Task: estimate the r²SCAN result for orthorhombic SrCuIn$_2$ [Cmcm, No. 63].
Answer: E$_{hull}$ 75 meV atom⁻¹, E$_{coh}$ per atom 3.01 eV atom⁻¹, total DOS at the Fermi energy 0.37 per eV per atom, unrenormalized Sommerfeld coefficient γ$_0$ 3.52 mJ/(mol K²) and theoretical density 6.42 g cm⁻³

Task: estimate the r²SCAN+rVV10 result for tetragonal In$_2$BiAs [I-42d, No. 122].
Answer: E$_{hull}$ 20 meV atom⁻¹, E$_{coh}$ per atom 2.91 eV atom⁻¹, total DOS at the Fermi energy 0.004 per eV per atom, unrenormalized Sommerfeld coefficient γ$_0$ 0.04 mJ/(mol K²), theoretical density 6.54 g cm⁻³ and formation energy per atom including spin-orbit coupling -0.172 eV atom⁻¹

Q: What does PBEsol+DMFT give for tetragonal V$_3$S$_2$ [I4/mmm, No. 139] (at 1.5 GPa)?
A: The Sommerfeld constant is 8.900 mJ/(mol K²).

Q: What does r²SCAN, quasi-harmonic to first order, at constant pressure, with the electrons' part, if any give for trigonal YMnAsO$_6$ [P312, No. 149]?
A: The r2SCAN-calculated heat capacity Cp at 300 K is 159.3 J/(mol K).

Q: What does r²SCAN, harmonic, at constant volume give for tetragonal PtTi$_{15}$O$_{32}$ [P-4m2, No. 115]?
A: The harmonic heat capacity C$_V$ at 298 K (r2SCAN) is 883 J/(mol K).

Q: What does a learned potential, harmonic, at constant volume, without any electrons' part, on a structure that the potential relaxed and DFT didn't give for Sc3TiB8 [P6/mmm] (element: Ti)?
A: The harmonic phonon heat capacity at 298 K calculated with a machine-learned potential is 186 J/(mol K).

Task: estimate the r²SCAN result for AuCu3-type PrSn$_3$ (remark: 4f levels left out).
Answer: E$_{hull}$ 42 meV atom⁻¹, total DOS at the Fermi energy 0.64 per eV per atom, unrenormalized Sommerfeld coefficient γ$_0$ 6.00 mJ/(mol K²), theoretical density 7.56 g cm⁻³ and formation energy per atom including spin-orbit coupling -0.486 eV atom⁻¹
Experiment gives it a formation enthalpy of -55.94 kcal/mol (AuCu3 type, 298 K, DTA).

Task: estimate the r²SCAN result for EuAg2Zn3 [P6/mmm].
Answer: E$_{hull}$ 1 meV atom⁻¹, E$_{coh}$ per atom 2.30 eV atom⁻¹, total DOS at the Fermi energy 0.55 per eV per atom, unrenormalized Sommerfeld coefficient γ$_0$ 7.80 mJ/(mol K²) and theoretical density 8.22 g cm⁻³

Q: What does r²SCAN, harmonic give for Si28C3N [I-43m] (element: N)?
A: The r2SCAN ratio of the top to the bottom of the first phonon gap (1 if gapless) is 1.09, the zero-point energy E$_{ZP}$ from r2SCAN phonons is 67.6 meV atom⁻¹, the S$_{vib}$(298 K, r2SCAN) is 550 J/(mol K), the average vibrational frequency of N (r2SCAN) is 391 1/cm, the nitrogen mean force constant ⟨F⟩ calculated with r2SCAN is 133 N/m and the RMS displacement of N along one axis at 0 K (r2SCAN) is 0.0586 Å.

Task: estimate the r²SCAN result for ZnAlAsSe [R3m].
Answer: entropy of lattice vibrations at 50 K 13.6 J/(mol K), entropy of lattice vibrations at 100 K 42.0 J/(mol K), entropy of lattice vibrations at 200 K 90.8 J/(mol K), entropy of lattice vibrations at 298 K 125.6 J/(mol K), entropy of lattice vibrations at 600 K 192.0 J/(mol K) and entropy of lattice vibrations at 1000 K 242.0 J/(mol K)

Task: estimate the r²SCAN result for Zr2N2Te [P-3m1].
Answer: E$_{hull}$ 5 meV atom⁻¹, E$_{coh}$ per atom 6.29 eV atom⁻¹, total DOS at the Fermi energy 0.11 per eV per atom, unrenormalized Sommerfeld coefficient γ$_0$ 1.25 mJ/(mol K²), theoretical density 6.69 g cm⁻³ and formation energy per atom including spin-orbit coupling -1.645 eV atom⁻¹

Task: estimate the r²SCAN result for monoclinic MgRh$_6$B$_5$ [C2/m, No. 12].
Answer: E$_{hull}$ 73 meV atom⁻¹, E$_{coh}$ per atom 5.86 eV atom⁻¹, total DOS at the Fermi energy 0.22 per eV per atom, unrenormalized Sommerfeld coefficient γ$_0$ 6.4 mJ/(mol K²) and theoretical density 8.11 g cm⁻³

Q: What does r²SCAN give for monoclinic ScAu [P2$_1$/m, No. 11]?
A: The E$_{hull}$ is 0.0 meV atom⁻¹, the E$_{coh}$ per atom is 4.59 eV atom⁻¹, the total DOS at the Fermi energy is 0.70 per eV per atom, the unrenormalized Sommerfeld coefficient γ$_0$ is 3.30 mJ/(mol K²), the theoretical density is 10.09 g cm⁻³ and the formation energy per atom including spin-orbit coupling is -0.908 eV atom⁻¹.
Measurements on ScAu (Pm-3m) find a formation enthalpy of -152 kJ/mol.

Q: What does r²SCAN give for stannite-type copper zinc silicon selenide (Cu2ZnSiSe4)?
A: The constant-volume heat capacity at 50 K is 64.0 J/(mol K), the constant-volume heat capacity at 100 K is 125.6 J/(mol K), the constant-volume heat capacity at 200 K is 172.0 J/(mol K), the constant-volume heat capacity at 298 K is 185.6 J/(mol K), the constant-volume heat capacity at 600 K is 196.0 J/(mol K) and the constant-volume heat capacity at 1000 K is 198.4 J/(mol K).

Task: estimate the PBEsol+DMFT result for WMoGe2Si2 [P4/mmm].
Answer: Sommerfeld constant 1.362 mJ/(mol K²)

Q: What does r²SCAN+rVV10 give for cubic CsNa$_4$Cu$_3$Cl$_{12}$ [Im-3, No. 204]?
A: The E$_{hull}$ is 51 meV atom⁻¹, the E$_{coh}$ per atom is 3.10 eV atom⁻¹, the total DOS at the Fermi energy is 0.73 per eV per atom, the unrenormalized Sommerfeld coefficient γ$_0$ is 34.2 mJ/(mol K²) and the theoretical density is 2.96 g cm⁻³.